Calculated properties

Task: estimate the AMSET in r²SCAN with spin-orbit coupling result for inverse spinel Zn$_{2}$SnO$_{4}$ in Imma (temperature: 300, carriers: electrons, doping: 19).
Answer: electron mobility at room temperature (AMSET) 238 cm²/(V s), n-type Seebeck coefficient S (10¹⁹ cm⁻³, 300 K, AMSET) -115 uV/K and AMSET power factor at room temperature and optimal electron doping 3.6 μW/(cm K²)
Measurements on Zn2SnO4 (alloy, Fd-3m) find an electron mobility of 88.5 cm²/(V s) (film, 295 K, Hall mobility, Hall effect).